{"formula": "Tm2S3", "sg": "Ia-3", "xc": "r²SCAN", "volume per atom [Å^3/atom]": 24.3, "experiment": "volume = 24.35 Å³/atom (diffraction)"}